According to Boltzmann equation in PET-MAD (on a structure that the potential relaxed and DFT didn't), HfSe2 (P-3m1) (temperature: 300) has an orientationally averaged κph at T = 300 K from the BTE with MLIP force constants of 6.10 W/m-K, a lattice thermal conductivity along the most conductive direction at 300 K from the Boltzmann transport equation with a machine-learned potential of 8.80 W/m-K, a smallest principal value of the MLIP-based BTE lattice thermal conductivity tensor at 300 K of 0.70 W/m-K, a MLIP-based Boltzmann-transport lattice thermal conductivity anisotropy (highest/lowest direction) at 300 K of 11.83, an average isotopically pure lattice thermal conductivity at 300 K (BTE, machine-learning potential) of 6.20 W/m-K and a mean frequency-normalised phonon linewidth at 300 K from MLIP-based Boltzmann transport of 3.3 %. According to r²SCAN, Th3RuBe2Al3 (P-62m, no. 189) has a theoretical band gap of 0.00 eV. At the r2SCAN+rVV10 level, Eu2Pt2O7 pyrochlore shows a theoretical band gap of 0.00 eV. According to HSE06@PBE, a (1 0 0) slab of ZrO2 (Pca2_1, no. 29) (10.6-Å-thick slab) has a theoretical Eg^dir of 5.673 eV. In the lab, bulk ZrO2 (monoclinic, P21/c) shows a smallest direct gap of 5.3 eV (electron energy loss spectroscopy). At the AM05 level, MgGeP2 (P3m1) shows a V/N of 23.1 Å³ per atom. According to PBEsol, TiMo2S4 (C2/m) has a theoretical band gap of 0.00 eV. According to PBEsol, GaScIn2N4 (R3m, no. 160) has a lowest Γ-point phonon frequency excluding acoustic modes (imaginary reported as negative) of 90.94 cm^-1, an isotropic average of the lattice thermal conductivity tensor at 300 K of 4.069 W/m-K, a κ_lat ⊥ c at 300 K of 4.596 W/m-K and an orientation-averaged phonon thermal conductivity at 300 K for isotopically pure material of 4.076 W/m-K. According to r²SCAN, WMoN2 (P-6m2, no. 187) has a D(E) averaged from about 0.2 eV below to about 0.2 eV above EF of 0.420 states/eV per atom. At the HSE06 with spin-orbit coupling level, Sb2TeSe2 (P3m1) shows a Rashba parameter at the valence band maximum (HSE06) of 1.31 eV Å, an overall uniaxial spin fraction at the conduction band minimum in HSE06 of 50 %, an Eg^dir − Eg (HSE06+SOC) of 0.00 eV, an overall proportion of VBM spin polarization along one axis from HSE06 of 50 % and a HSE06 VBM valley splitting of 0.000 meV. According to PBEsol, SiGe7 (P-43m, no. 215) (-1.6% (111) biaxial strain) has a lowest Γ-point phonon frequency excluding acoustic modes (imaginary reported as negative) of 65.29 cm^-1. According to HSE06@PBE, B2SbP (P-4m2, no. 115) has a theoretical band gap of 1.17 eV. According to PBEsol, ScInN2 (P-4m2, no. 115) (+0.5% (001) biaxial strain) has a strain perpendicular to the (001) plane of -0.749 %. According to PBEsol, Cu2O (Pn-3m) (+1% uniaxial strain along [001]) has a lowest Γ-point phonon frequency excluding acoustic modes (imaginary reported as negative) of 64.45 cm^-1. According to PBE, U2Ru3Si (R-3m, no. 166) has a maximum magnetic moment on an individual atom of 0.66 μ_B, a magnetization of 0.15 T, a magnitude of the spin polarization at the Fermi level of 70 % and a ferromagnetic stabilization energy relative to the lowest competing magnetic order of 6 meV per magnetic atom. At the PBEsol level, cristobalite-like GeSe2 (I-42d, no. 122) (remark: without LO-TO splitting) shows a highest optical phonon frequency at Γ of 290 cm^-1. At the PBEsol level, hexagonal CdS (1.5 GPa) shows a lattice parameter a of 4.098 Å, a unit-cell edge length c of 6.671 Å, a mass density of 4.946 g/cc, a mean nearest-neighbour (NN) spacing of 2.506 Å, a distance from sulfur to the closest atom in its first coordination shell of 2.506 Å and a d_max from S to its first coordination shell of 2.511 Å. When CdS (greenockite, P63mc) at ambient pressure is measured, the density is 4.9 g/cm³ (298 K). When CdS (hexagonal, P63mc) at ambient pressure is measured, a = 4.136, c = 6.713 Å. According to band alignment in G0W0 (on r2SCAN's bands), the (10-10) surface of wurtzite BP (P63mc) has a surface G₀W₀ ionisation potential (IP) of 5.68 eV and an EA (G0W0, most stable surface) of 3.81 eV. According to PET-OMat-S (machine-learned potential), TaRhW2 (P4/mmm, no. 123) has a ΔEf of 0.03 eV/atom. According to PBEsol, TiSiO4 (I-4m2, no. 119) (+2.4% [110] uniaxial strain) has an elastic strain energy of 3.990 meV atom⁻¹ and a uniaxial normal stress (compression negative) of 5.487 GPa. At the PBE level, Ba4MgZnAs4 (I222, no. 23) ((001)-plane biaxial strain: -2.25%, cell clamped out of plane) shows a conduction-band effective mass of 0.34 mₑ. According to HSE06, Na2CrMoS4 (P2/c) has a theoretical minimum direct energy gap of 2.03 eV. At the r²SCAN level, KGeTe (Cmcm) shows a magnetic moment per atom of 0.00 Bohr magnetons per atom. According to PET-OMAD-S (machine-learned potential), hcp Ag (initial structure: hcp) (remark: without LO-TO splitting) has a highest optical phonon frequency at Γ of 171 cm^-1. According to PBEsol, antiperovskite ZnCNi3 (remark: without LO-TO splitting) has a highest optical phonon frequency at Γ of 644 cm^-1.